DFT results

According to DD-RSH-CAM with spin-orbit coupling, tin selenohypodiphosphate [Pc] has a calculated band gap of 2.00 eV. When it is measured, the band gap is 2.0 eV (77 K).
At the LDA+U level, the strontium tin titanium oxide Sr3SnTi2O9 [Cmmm] (remark: doubtful) shows a mean electron effective mass of 1.38 electron masses.